Simulation summary

Tl3YSc2Se6 (C2/m) / r²SCAN+rVV10 / avg. Bader vol. (Tl): 29.4 Å3 / avg. Bader vol. (Y): 15.1 Å3 / avg. Bader vol. (Sc): 11.0 Å3 / avg. Bader vol. (Se): 32.3 Å3
TiGeSe6 (C2/m) / r²SCAN+rVV10 / formation energy from the elements: -0.5 eV atom⁻¹
La4IrSe2S (P2/m) / r²SCAN+rVV10 / σ_abs/V for a small spherical nanoparticle in water at λ = 400–700 nm: 10 μm²/μm³ / σ_abs/V for a small spherical nanoparticle in water at λ = 700–1350 nm: 13 μm²/μm³
Ca2 Ge1 Se4 Sn1 (No. 10), (001) plane strained biaxially by -1.5% / DFT-r2SCAN / lowest zone-centre optic mode frequency (negative when imaginary): -40.18 1/cm
LiBaAs (P-6m2), (11-22) surface / DFT-r2SCAN / surface ionization energy: 3.5 eV
Ga1 Pr3 Se2 (No. 12), temperature: 300 / DFT-r2SCAN / relative weight of four-phonon processes in the scattering of heat-conducting phonons at room temperature (r2SCAN Boltzmann transport): 8.8 % / Λ at κ_cum/κL = 0.5 (r2SCAN phonon BTE, 300 K): 49.5 nm
Al1 Ga1 Te4 Zn1 (No. 82) / r²SCAN+rVV10 / Zn phonon band center: 135 1/cm / Ga phonon band center: 163 1/cm / Al phonon band center: 282 1/cm / Te phonon band center: 107 1/cm
Ni3S2(21-31)/Te4O9(0001) interface / r²SCAN+rVV10 / shortest distance across the interface: 2.89 Å / interface dipole (ID): 0.14 eV
AgCuF3 (P-1) / DFT-r2SCAN / incompressibility: 74 GPa
double perovskite Ca2AlNbO6, temp. 300 K / DFT-r2SCAN / lattice thermal conductivity κL in the a direction: 6.6 W/(m·K) / lattice thermal conductivity κl in the b direction: 6.3 W/(m·K) / κ_lat (c axis): 6.6 W/(m·K)
O3 Ra1 Zr1 (No. 221) / DFT-HSE06 / calculated Eg: 4.7 eV
Mn3 Se4 (No. 227) / MS2 (remark: doubtful: it includes the strain energy of another functional's geometry) / formation energy from the elements: -0.6 eV atom⁻¹
Hf1 Pt1 S6 Zr1 (No. 156) / rVV10 / formation energy from the elements: -1.3 eV atom⁻¹
Al1 Ge1 Se1 (No. 166) / rev-vdW-DF2 / volumetric mass density: 4.02 g/cm³ / decomposition energy (negative if stable): 12 meV/atom
CaAmV2O8 (I-4m2) / DFT-r2SCAN / Am spin moment magnitude (with SOC): 4.47 Bohr magnetons / total spin magnetic moment with spin-orbit coupling: 4.83 μB per formula unit
amorphous tin indium oxide (Sn0.6In0.4O1.8) / r²SCAN+rVV10 (remark: a learned potential made the glass) / harmonic phonon specific heat at 100 K: 0.158 kJ/(kg K) / harmonic phonon specific heat at 150 K: 0.233 kJ/(kg K) / harmonic phonon specific heat at 200 K: 0.292 kJ/(kg K) / harmonic phonon specific heat at 250 K: 0.335 kJ/(kg K) / harmonic phonon specific heat at room temperature: 0.367 kJ/(kg K) / harmonic phonon specific heat at 400 K: 0.407 kJ/(kg K)
cubic Sc2O3 (Ia-3), interstitial W / DFT-HSE06 (remark: further charges may be stable) / PL band width W(300 K) for hole capture by the +2 state: 0.61 eV
Cs2CdSn3Se8 (P212121) / r²SCANh / formation energy from the elements: -0.8 eV atom⁻¹
Li2 Se3 Sn1 (No. 9) / r²SCAN+rVV10 / modulus of rigidity: 12.4 GPa / Young modulus: 32.7 GPa / ν: 0.32 / volumetric mass density: 4.05 g/cm³ / bulk modulus (K): 29.7 GPa / universal anisotropy index A^U: 0.19; vs measured: Li2 Se3 Sn1 (monoclinic): density 4.078 g/cm³ (single crystal, calculated from X-ray cell)
Ag2 Br9 Cs3 U1 (No. 164) / r²SCAN+U / me* (DOS): 8.3 m_e / effective DOS Nc (T = 300 K): 6e+20 cm⁻³ / ΔE to next CB (same spin): 0.00 eV / effective hole mass: 2.8 m_e / DOS effective mass m*_DOS (holes): 3.8 m_e / effective density of states at the valence band edge at room temperature: 1.9e+20 cm⁻³
WC-type ZrS, (10-10) plane strained biaxially by -1% / DFT (LDA) / volume: 17 Å^3/atom; vs measured: unstrained ZrS (P4/nmm): volume 19.88 Å³/atom (diffraction)
MgNiO3 (R-3) / DFT-HSE06 / calculated Eg: 3.1 eV
Ag2 Cl6 Cr1 Na1 (No. 14) / r²SCAN+U / E_hull: 22 meV/atom / volumetric mass density: 3.83 g/cm³
Cs1 I1 O3 (No. 31) / DFT-r2SCAN / highest lattice vibrational frequency: 808 1/cm / highest Γ-point LO phonon wavenumber: 808 1/cm / mean vibrational frequency: 273 1/cm / Debye temperature from the mean phonon frequency: 524 K / largest gap in the vibrational density of states (VDOS): 376 1/cm / ZPE: 50.8 meV/atom